First-principles data

orthorhombic Ba2Ru4Ge2AsP in No. 38 by DFT (PBEsol) -> average volume per atom 20.0 A^3/atom
Rb2K2Zn2SnSi in Amm2 by r2SCAN meta-GGA -> average volume per atom 35.0 A^3/atom
hexagonal Y2InN in No. 194 by r2SCAN meta-GGA -> average volume per atom 21.2 A^3/atom
SrNiBi2 in C2/m by r²SCAN+rVV10 -> average volume per atom 27.2 A^3/atom
K3AcNp2Te6 in C2/m by r²SCAN+rVV10 -> average volume per atom 38.2 A^3/atom
Li5Ni8Cu3Bi8 in R-3m by r²SCAN+rVV10 -> average volume per atom 17.5 A^3/atom
tetragonal InGa2AlSb4 in No. 111, +2% isotropic strain within the (001) plane by CAM-B3LYP -> average volume per atom 31.0 A^3/atom
La2ScZrAs4 in P2/m by r2SCAN meta-GGA -> average volume per atom 24.6 A^3/atom
rhombohedral Au2BiSb2 in No. 166 by r²SCAN+rVV10 -> average volume per atom 27.1 A^3/atom
C10H6S2 in P-1, at 4 GPa by rVV10 -> average volume per atom 9.5 A^3/atom [experiment: C10H6S2 (P-1) at ambient pressure: volume 11.80 Å³/atom (298 K, diffraction)]
trigonal Cd2ZnTe3 in No. 156 by r²SCAN+SOC -> average volume per atom 33.0 A^3/atom
monoclinic HfTi5N6 in No. 12 by r2SCAN meta-GGA -> average volume per atom 9.9 A^3/atom
orthorhombic Ni5In in No. 65 by r2SCAN meta-GGA -> average volume per atom 11.9 A^3/atom
tetragonal RbCl2F in No. 123, ε_[100] = +1%, uniaxial by vdW-DF-C09 -> average volume per atom 25.9 A^3/atom
HfTiZr4Si4 in P4/m by HISS -> average volume per atom 17.9 A^3/atom
tetragonal La2Ni2O5 in No. 84 by r²SCAN+U -> average volume per atom 13.2 A^3/atom